Benchmark for cohenite (Fe3C)

Band gap
- calculated, WC: 0.00 eV
- calculated, LAK: 0.00 eV
- calculated, r2SCAN meta-GGA: 0.00 eV
- calculated, r2SCAN+rVV10: 0.00 eV
- calculated, GGA-PBE: 0.00 eV
- calculated, RPBE: 0.00 eV
- calculated, PBEsol+DMFT: 0.00 eV
- calculated, GGA-PBEsol: 0.00 eV
- calculated, HSE06 hybrid DFT: 0.00 eV
- calculated, rSCAN: 0.00 eV
- experiment: 0 eV (a metal, no gap)

Poisson's ratio
- calculated, revPBE+D3: 0.33
- calculated, rVV10: 0.358
- calculated, optB86b-vdW: 0.346
- experiment: 0.301 (laser ultrasonics at room temperature)
- experiment: 0.361 (cementite)

Density
- calculated, r2SCAN meta-GGA: 7.75 g/cm³
- calculated, GGA-PBE: 7.775 g/cm³
- experiment: 7.69 g/cm³ (X-ray)
- experiment: 7.662 g/cm³ (cementite)
- experiment: 7.68 g/cm³ (cohenite (cementite), calculated from cell, X-ray)
- experiment: 7.66 g/cm³ (cementite)